[GGA-PBEsol] Ba2GeSe4 (Ama2, #40), -0.8% equibiaxial strain in (001): lowest zone-center optical phonon frequency (negative if imaginary) = 29.92 cm^-1, mean clamped-ion dielectric constant = 6.347, orientationally averaged refractive index in the long-wavelength limit = 2.519
[B3PW91] Ba3GeO (Pm-3m): calculated band gap E_g = 0.00 eV; vs experimental value: Ba3GeO (orthorhombic inverse perovskite, Pnma): band gap 0.58 eV (ceramic, 300 K, diffuse reflectance)
[r²SCAN with HSE06 band edges] copper nitride (Pm-3m, #221), Mg-for-Cu substitution, Δμ from equilibrium with the host's decomposition products (remark: further charges may be stable): formation energy at the VBM for charge state 0 = 0.81 eV
[r²SCAN] CaCu2F9 (P321, #150): largest sphere-integrated spin magnetic moment = 0.86 Bohr magnetons, energy of the most stable non-altermagnetic spin configuration with respect to the most stable altermagnetic one = -61 meV per magnetic atom